SnS₂ (tin(IV) sulfide) [Fd3̄m, #227], antisite sulfur on the tin sublattice (S_Sn), in the growth that favours it most by r²SCAN with HSE06 band edges -> formation energy with Fermi level in mid gap 1.97 eV
Zr₂AuGa [P4/mmm, #123] by r²SCAN -> nearest neighbours (Zr–Ga) 2.93 Å, nearest neighbours (Zr–Au) 2.99 Å
GeSi₂N₄ [Fd3̄m, #227] by r²SCAN -> density 5.00 g/cm³, energy above competing phases 99 meV/atom, cohesive energy 5.42 eV/atom
Ti [Fd-3m] by revTPSS -> volume 18 Å³/atom; vs observed: Ti (P63/mmc): volume = 17.64 Å³/atom (diffraction)
V₃OF₅ [C2/m, #12], at 300 K by r²SCAN+U -> lattice thermal conductivity 9.4 W/(m K), isotopically pure lattice thermal conductivity 9.4 W/(m K), lattice thermal conductivity in 100 nm grains 7.0 W/(m K), lattice thermal diffusivity 3.3 mm²/s, isochoric heat capacity 2.88 MJ/(m³ K), heat capacity weighted anharmonic linewidth percent of frequency 1.5
ordered Mg₀.₅Cd₀.₅GeAs₂ [I4̄, #82], -1% uniaxial strain along [100] by PBE0 -> lowest optical phonon at the zone centre (negative if imaginary) 60.17 cm⁻¹
2H-WS2 [P63/mmc], Ti on W's site by r²SCAN+rVV10, against HSE06's band edges -> defect's acceptor level, above the valence-band top 0.34 eV, defect's deepest level, from the nearer band edge 0.73 eV
C4H7InO5 [Cmcm], electrons by HSE06 + spin-orbit coupling -> highest power factor over relaxation time (300 K) 3.6 ×10¹⁰ W/(m K² s), highest power factor over relaxation time (600 K) 9.3 ×10¹⁰ W/(m K² s), highest power factor over relaxation time (900 K) 15 ×10¹⁰ W/(m K² s)